First-principles data

SrCaHf2O6 (space group R3) / r2SCAN / computed Eg (direct): 5.52 eV
cesium nickel iodide (Cs2NiI4) (space group P4/mmm, No. 123) / HSE06 / computed Eg (direct): 2.52 eV
potassium sodium copper oxide (KNa4CuO3) (space group P4mm, No. 99) / HSE06 / computed Eg (direct): 3.37 eV
NaGaSi2N4 (space group Pc, No. 7) / HSE06 / computed Eg (direct): 4.29 eV
lithium silver gallium telluride (LiAgGa2Te4) (space group I-4, No. 82) / r2SCAN / computed Eg (direct): 1.48 eV
magnesium iron fluoride (MgFeF6) (space group C2, No. 5) / r2SCAN+U / computed Eg (direct): 0.60 eV
SiIBr3 (space group R3m, No. 160) / HSE06 / computed Eg (direct): 3.74 eV
CaO2 (space group P63/mmc) / HSE06 / computed Eg (direct): 4.12 eV
barium aluminum telluride (BaAl2Te4) (space group I422, No. 97) / HSE06 / computed Eg (direct): 2.46 eV
Y2MgSe4 spinel / r2SCAN+rVV10 / computed Eg (direct): 1.77 eV
indium(I) bromide (InBr) (space group Cmcm, No. 63) / HSE06 / computed Eg (direct): 1.67 eV; vs lab value: smallest direct gap 2.33 eV (2 K, polarised reflection)
AlSiP3 (space group Pnma) / HSE06 / computed Eg (direct): 1.29 eV
potassium sodium antimonide (KNa2Sb) (space group Fm-3m, No. 225) / HSE06 / computed Eg (direct): 1.39 eV / calculated density: 2.98 g/cm^3 / energy relative to competing phases: 1 meV/atom; vs lab value: band gap 1.0 eV (cubic, AlCu2Mn type, p-type)
sodium iridium sulfide (NaIrS2) (space group P-3m1, No. 164) / HSE06 / computed Eg (direct): 2.38 eV
Li3Ca2SbO6 (space group C2/m, No. 12) / HSE06 / computed Eg (direct): 5.12 eV
vacancy-ordered double perovskite cesium hexabromoplatinate (space group Fm-3m, No. 225) / r2SCAN+rVV10 / computed Eg (direct): 1.49 eV; vs lab value: optical gap 1.88 eV (powder)